Ir4LaSr in R-3m
functional: DFT-r2SCAN
mean atomic volume: 19.1 Å³ per atom

K3Cu3Nb2S8 in C2/c
functional: r²SCAN+rVV10 shifted to the HSE06 gap
refractive index extrapolated to infinite wavelength: 2.30
optical dielectric constant: 5.28
n(589 nm): 2.46
long-wavelength refractive-index anisotropy: 0.231
Δn at 589 nm: 0.288
νd: 9.1

Bi2MnScO6 in C2/c
functional: r²SCAN+U
θCW: 5.2 K

TeSe2 in R-3m, ε_[1-100] = +1.5%, uniaxial
functional: r²SCANh
remark: doubtful
calculated minimum direct band gap: 0.483 eV

amorphous Te-In-Ge (20 at.% In and 17 at.% Ge, balance Te)
functional: r²SCAN+rVV10
remark: a learned potential made the glass
specific heat capacity in the harmonic approximation at 500 K: 0.214 kJ/(kg K)
specific heat capacity in the harmonic approximation at 600 K: 0.214 kJ/(kg K)

Sc3Ir2PdSn3 in P-62m
functional: DFT-r2SCAN
dimensionless electron–phonon coupling (EPC) strength λ: 0.19
Σλ_ν/λ for the three lowest phonon branches (ν = 1–3): 36 %
Tc: 0.00 K
Tc (anisotropic): 0.00 K
phonon-enhanced Sommerfeld coefficient: 4.6 mJ/(K² mol of formula units)
density of states at the Fermi level for both spins: 0.18 per eV per atom

PbTeO4 in C2/c
functional: DFT-r2SCAN
electron effective mass m*: 1.30 m_0

C14H14N2O6Sn in C2/c
functional: r²SCAN+rVV10
n-type DOS effective mass: 17 m_0
effective density of states in the conduction band at 300 K: 1.7e+21 cm⁻³
energy separation to the next conduction band: 0.00 eV
effective hole mass: 29 m_0
valence band DOS mass: 15 m_0
effective density of states at the valence band edge at 300 K: 1.5e+21 cm⁻³

Cd5OS4(210) slab in I-4, slab: large
functional: the study of adsorption in HSE06+D4 (starting from r²SCAN's structures)
remark: at this coverage
ΔE_ads of H (HSE06-D4): -0.03 eV

bixbyite In2O3, potassium substituting for indium, Wyckoff position 8a (0, 0, 0)
functional: r²SCAN with HSE06 band edges
0–0 transition energy for electron capture starting from charge state -1: 1.15 eV
lattice reorganization energy λ (e⁻ capture, initial q = -1): 0.88 eV
avg. phonon energy (e⁻ capture at q = -1): 47 meV
Huang–Rhys factor S (lower bound, electron capture, q = -1): 18.7
classical NMP barrier (e⁻ capture, initial charge state -1): 0.02 eV

ScZrFeRh in P4mm
functional: DFT-r2SCAN
reflectivity for light of wavelength 450 nm: 47 %
reflectivity for light of wavelength 550 nm: 50 %
reflectivity for light of wavelength 633 nm: 54 %
reflectivity for light of wavelength 650 nm: 55 %

RbIO3 in R3m
functional: DFT (LDA)
calculated minimum direct band gap: 2.990 eV
expt.: band gap = 4.0 eV (powder)

double perovskite NbAlSr2O6
functional: BEEF-vdW
mean atomic volume: 12.2 Å³ per atom

Sn4Co6Pd in P3m1
functional: GAM
electronic density of states near the Fermi level (within about 0.4 eV): 1.066 states/eV per atom
spin polarization near the Fermi level: -68.09 %
largest on-site spin moment: 1.842 μB

TiPd5Cu2 in I4/mmm
functional: DFT-r2SCAN
optical dielectric constant (real part, 633 nm): -8.3
imaginary part of the dielectric function at 633 nm: 37

Pb5SnS4Se2 in P-3m1
functional: SevenNet-l3i5 (machine-learned potential)
lowest zone-centre optic mode frequency (negative when imaginary): -37.90 1/cm

Ga8Pd4Sr in I4/mmm
functional: DFT-r2SCAN
Pd quadrupolar coupling magnitude: 60.8 MHz
highest-frequency Pd NQR line: 17.9 MHz

BeNa4As2 in R-3m
functional: DFT-r2SCAN
remark: doubtful
mean electronic dielectric constant ε∞: 5.013
directionally averaged long-wavelength refractive index: 2.239

BaMgF4(010) (Cmc21)/ScAlN2(010) (Pmc21) [wurtzite (10-10)] heterostructure
functional: r²SCAN+rVV10 with HSE06 band edges
VBO (film − the substrate): -5.63 eV
CBO (film − the substrate): -0.38 eV

PtScBa in P4/nmm
functional: r²SCAN+rVV10
colour parameter L*: 78
CIE 1976 a* coordinate: -5
b* value: 15
CIE 1976 a,b chroma: 16

VTiTlO6 in P42nm
functional: DFT-r2SCAN
closest V–O contact distance: 1.84 Å
closest Ti–O contact distance: 1.95 Å
closest Tl–O contact distance: 2.16 Å

2H delafossite AlCuO2, aluminum vacancy
functional: r²SCAN with HSE06 band edges
remark: further charges may be stable
unpaired electron number in the q = -2 state: 1
unpaired electron number in the q = -3 state: 0.00

monoclinic HfO2, tin–calcium defect pair (Sn(Hf)–Ca(Hf))
functional: DFT-r2SCAN
remark: the host may rearrange around Ca_Hf–Sn_Hf(0)
metastable acceptor ionization energy (0/-1): 0.55 eV

Sn9TiO20 in C2/m, tin vacancy, 4i Wyckoff site with reduced coordinates (0.4, 0, 0.9)
functional: r²SCAN with HSE06 band edges
0–0 transition energy for electron capture starting from charge state 0: 1.84 eV
lattice reorganization energy λ (e⁻ capture, initial q = 0): 2.35 eV